Computed values

CdGa2SnAs4 (I-42m, No. 121) / HSE06 / theoretical band gap 0.63 eV
LiNaTa2Se6 (Amm2) / HSE06@PBE / theoretical band gap 1.91 eV
ordered MgHfAs0.5P1.5 (Pm, No. 6), 1.5 GPa / r2SCAN / theoretical band gap 0.00 eV
Y4IrSe2S (Imma) / r2SCAN / theoretical band gap 0.00 eV
ZrS2I2 (P-1, No. 2), biaxial ε_∥ = +0.5%, (001) plane / ωB97X / theoretical band gap 6.79 eV
CsGdSe4 (P4/nbm, No. 125) / HSE06 / theoretical band gap 1.33 eV
UZr2Se6 (P-31m, No. 162) / r2SCAN+rVV10 / theoretical band gap 0.30 eV
lead(II) zirconate (PbZrO3) (R-3, No. 148) / r2SCANh / theoretical band gap 3.94 eV
YAg2Zn2 (I4/mmm, No. 139), biaxial ε_∥ = -2.4%, (110) plane / r2SCAN / theoretical band gap 0.00 eV
Fe2Ga2Ge (C2/m) / PBEsol (remark: not the ground state) / theoretical band gap 0.00 eV
PaBr3 (P-1) / HSE06 / theoretical band gap 0.99 eV
KFeGe2O6 (C2/c) / r2SCAN+U / theoretical band gap 3.08 eV
Zn2CdSe2Te (Cmc2_1, No. 36) / HSE06 / theoretical band gap 1.94 eV
Hg3Be5S7Se (P3m1, No. 156) / HSE06 / theoretical band gap 1.33 eV
CsKTiS3 (C2/c) / r2SCAN+rVV10 / theoretical band gap 1.61 eV
BaNi2Sb2 (I4/mmm, No. 139) / HSE06 / theoretical band gap 0.00 eV
In3AlN3Sb (Pmm2) / SCAN / theoretical band gap 0.00 eV
Ca4Bi2O9 (P-3c1, No. 165) / G0W0 with spin-orbit coupling / theoretical band gap 3.82 eV
MgO2 (Immm) / HSE06 / theoretical band gap 4.05 eV [experimental value: MgO2 (Pa-3): optical gap = 4.41 eV (nanostructure, UV-Vis absorption)]
Cs3Ca2At2Br5 (I4/mmm, No. 139) / HSE06 / theoretical band gap 4.66 eV
K2NaH2F (Cm, No. 8) / mBEEF / theoretical band gap 4.04 eV
C22H32MnN12O10 (P-1, No. 2) / HSE06 / theoretical band gap 3.20 eV
ordered LiCNSe0.5S0.5 (P1, No. 1), P1 ordering, 67% unlike pairs / r2SCANh / theoretical band gap 5.31 eV
LiMnTiO4 (C2/c, No. 15) / HSE06 / theoretical band gap 2.68 eV